Simulation summary

rhombohedral RbTbS2(10-14) grown on tetragonal Si3Ge(210) [diamond structure (310)] by r²SCAN+rVV10 => interface separation energy 0.821 J/m², shortest interatomic distance across the interface 2.21 Å, interface dipole -1.22 eV
Rb2RhF6 in P-3m1 by HLE16 => largest local spin magnetic moment μ_spin 0.751 Bohr magnetons
Sr3GeO in No. 74 by r²SCAN+D3(BJ) => atomic volume 25 A^3/atom; vs experiment: Sr3GeO (Pnma): volume 25.73 Å³/atom (diffraction)
ordered In2.5Ga0.5Te4 in No. 82, at a pressure of 0.5 GPa by DFT-r2SCAN => near-Fermi-level density of states (DOS, window half-width ≈ 0.4 eV) 0.278 states/eV per atom
CuSrOSe in No. 186 by r²SCAN + spin-orbit coupling => local orbital moment on Cu for spin quantisation along the c axis 0.013 Bohr magnetons, local orbital moment on O for spin quantisation along the c axis 0.001 Bohr magnetons, mL(Cu) with spins along the a direction 0.037 Bohr magnetons
B-type aluminum metaphosphate, point defect V_O (q = 0), Wyckoff 4e, x = 0.07, y = 0.15, z = 0.14, oxygen-rich growth conditions by DFT-r2SCAN => defect formation energy 4.4 eV
Ni8Ge2P in No. 71 by DFT-r2SCAN => interband part of Im ε(ω) at a photon energy of 3 eV 8.1, interband part of Im ε(ω) at a photon energy of 5 eV 8.2
ScFeSi in P4/nmm by HSEsol => near-Fermi-level density of states (DOS, window half-width ≈ 0.4 eV) 0.457 states/eV per atom